Computed values

r²SCAN shifted to the HSE06 gap run on BaCrO₄ (barium chromium oxide) (space group No. 14) finished: refractive index at 589 nm (along b) = 2.02, refractive index at 589 nm (perpendicular to the ab plane) = 2.04, refractive index at 589 nm (along a) = 2.10; vs experimental value: BaCrO4 (hashemite, Pnma): refractive index = 1.96 (at 589 nm, orthorhombic)
r²SCAN+rVV10 with HSE06 band edges run on rhombohedral Bi2Te3 (space group R-3m), interstitial Bi, in the growth that favours it most (remark: further charges may be stable) finished: formation energy with Fermi level in mid gap = 1.09 eV
r²SCAN run on intermetallic Hf₆ZrTi₂ (space group No. 191) finished: calculated band gap = 0.0 eV
r²SCAN run on SrRuO3 (space group P63/mmc) finished: log moment slope with log volume = 2.02, hydrostatic bulk modulus = 133 GPa; vs experimental value: SrRuO3 (orthorhombic perovskite, Pnma): bulk modulus = 192 GPa (powder, 300 K, high-pressure XRD equation of state)
GGA-PBEsol run on NaGaGe (sodium gallium germanide) (space group No. 194) finished: elastic constant C33 = 31.71 GPa, elastic constant C44 = 10.32 GPa, Poisson's ratio (Hill average) = 0.223, longitudinal speed of sound in a polycrystal = 4.119 km/s, transverse speed of sound in a polycrystal = 2.460 km/s, elastic Debye temperature = 284.6 K
r²SCAN run on MgCd2Te3 (space group Cmc21), -0.75% uniaxial strain along [001] finished: energy relative to the unstrained cell = 0.318 meV/atom, uniaxial stress, positive in tension = -0.390 GPa
r²SCAN+rVV10 shifted to the HSE06 gap run on NH₄Mg(HSO₄)(SO₄)·2H₂O (space group No. 2) finished: onset of direct absorption at 1 per μm = 8.69 eV, calculated onset above band gap = 1.23 eV, onset of direct absorption at 10 per μm = 9.63 eV, direct absorption at 589 nm = 0.00 per μm, efficiency of an ideal solar cell 0.5 μm thick by direct absorption = 0.0 %
r²SCAN run on intermetallic CaIrIn₄(100) (space group No. 51), outermost layer half a plane of In, subsurface In and CaIrIn finished: surface energy = 1.0 J/m2